Simulation summary

r2SCAN predicts that KCu$_4$S$_3$ [P4/mmm] has a root-mean-square displacement of K along one axis at 0 K of 0.065 angstrom, a root-mean-square displacement of Cu along one axis at 0 K of 0.058 angstrom and a root-mean-square displacement of S along one axis at 0 K of 0.054 angstrom. PET-MAD-S 1.6 (machine-learned potential) gives Al$_2$B$_5$N$_4$As$_3$ [R3m] (remark: doubtful: it includes the strain energy of another functional's geometry) a formation energy from the elements of -0.3 eV per atom. LAK predicts that SnGeTe$_2$ [P4/mmm] (remark: doubtful: the cell and its end members may not have kept one structure) has an E$_{mix}$ (ref. SnTe and GeTe, both Fm-3m) of 25.72 meV per atom. r2SCAN predicts that BaTa$_2$N$_4$ [Cc] has a refractive index for light polarized at θ = 62° from z and φ = 180° from x of 2.184, a refractive index for light polarized along the b axis of 2.315 and a refractive index for light polarized at θ = 28° from z and φ = 0° from x of 2.332. r2SCAN gives FeSn$_2$Te$_2$F$_2$ [P-4m2] an E_above_hull of 217 meV per atom, a cohesive energy of 3.45 eV per atom and a mass density of 6.11 g/cm3. HSE06 gives Sr$_4$Sb$_2$Se [Pbam] an electron complexity factor (HSE06) of 1, a m$_e$* (HSE06, lightest direction) of 0.14 mₑ, a maximum eigenvalue of the electron effective mass tensor at the HSE06 level of 0.58 mₑ, a HSE06 minimum direct CB1–CB2 splitting near the CBM of 0.60 eV, an assured HSE06 conduction-band complexity factor of 1 and an assured m*$_{DOS}$,e (HSE06) of 0.25 mₑ. r2SCAN gives In$_3$O$_3$N [R-3m] (at 300 K) a phonon thermal conductivity in the a direction inside one 100 nm grain of 7.3 W m-1 K-1, a lattice contribution to the thermal conductivity along b within one grain of size 100 nm of 7.3 W m-1 K-1 and a lattice thermal conductivity κ$_L$ of an individual 100 nm crystallite along the c axis of 8.0 W m-1 K-1. r2SCAN predicts that ScRh4Sn6 [I-42m] has an average atomic basin volume of scandium from Bader analysis of 13.3 Å³, an average atomic basin volume of rhodium from Bader analysis of 20.4 Å³ and an average atomic basin volume of tin from Bader analysis of 22.2 Å³. r2SCAN predicts that NaCd$_4$P$_3$ [R-3m] has a ratio of bulk modulus to shear modulus of 1.87, a speed of longitudinal sound waves of 3.93 km/s, a transverse sound velocity of 2.19 km/s, an average sound velocity of 2.44 km/s, a T$_D$ of 256 K and a minimum lattice thermal conductivity of 0.58 W m-1 K-1. r²SCAN+rVV10 gives I4/mmm In(110) on Fm-3m CdO(100), fit 2 (remark: this method failed a lab check: work of separation) a work of separation W$_{sep}$ of 0.992 J m-2. WC gives B2 RhGa [Pm-3m] a volume per atom of 14 Å3/atom. Experimentally, RhGa (Pm-3m) has a volume of 13.55 Å³/atom (diffraction). r2SCAN predicts that LaNiPd$_2$Ga$_4$ [R-3m] has an electron occupation of the 4d subshell per palladium atom of 9.2, an occupied Pd 4d band centre relative to E$_F$ of -3.75 eV, an electron occupation of the 4s subshell per gallium atom of 1.1, an occupied Ga 4s band centre relative to E$_F$ of -6.87 eV, an electron occupation of the 4p subshell per gallium atom of 2.1 and an occupied Ga 4p band centre relative to E$_F$ of -3.57 eV. r2SCAN gives Hf$_3$Si$_2$ [P4/mbm] an interband ε$_2$ averaged over 800–2500 nm of 29. vdW-DF-cx gives Pb2HgSn3Se6 [C2/m] a calculated smallest direct gap of 0.414 eV. r2SCAN predicts that K$_4$PbNp$_3$O$_{12}$ [Im-3m] has a calculated band gap including spin-orbit coupling of 1.16 eV. HSE06+D3(BJ) predicts that Ca substituting for Sb (3-fold site) in Sb2AsS2 [C2/m] (1 in 12) (remark: doubtful: it includes the strain energy of another functional's geometry) has a substitutional energy of -2.4 eV. r2SCAN gives Ca$_3$Ga$_2$Sn$_2$ [Immm] a bulk elastic modulus of 46 GPa. r²SCAN+rVV10 gives Ni$_3$Ga$_2$Sb$_4$ [P-3m1] a volume per atom of 19 Å3/atom. HISS+SOC predicts that NbCu2 [P6/mmm] (remark: without LO-TO splitting) has a highest optical phonon frequency at Γ of 243 cm^-1. r²SCAN+rVV10 predicts that BiRhTe [P213] has a bulk elastic modulus of 108 GPa. r2SCAN gives Sc$_3$ZrNi [C2/m] a worst-axis resistivity scaling figure of merit ρ$_0$ × λ of 27.8 ×10⁻¹⁶ Ω m² and a transport spin polarization of 7 %. r²SCAN with HSE06 band edges gives Sb vacancy in IrSbTe [P213] (remark: further charges may be stable) an unpaired-electron count n$_{unp}$ at a net charge of +1 of 0.00, an unpaired-electron count n$_{unp}$ at a net charge of 0 of 1 and an unpaired-electron count n$_{unp}$ at a net charge of -1 of 0.00. r²SCAN+rVV10 predicts that K$_4$NaCuO$_2$S [P4/mmm] has a magnitude of the S quadrupole coupling constant of 2.19 MHz and a highest zero-field quadrupole resonance frequency of the S nuclei of 1.10 MHz. r2SCAN predicts that AlB [R3m] has an electron occupation of the 3p subshell per aluminum atom of 1.8, an occupied Al 3p band centre relative to E$_F$ of -5.15 eV, an electron occupation of the 2p subshell per boron atom of 2.7 and an occupied B 2p band centre relative to E$_F$ of -5.23 eV.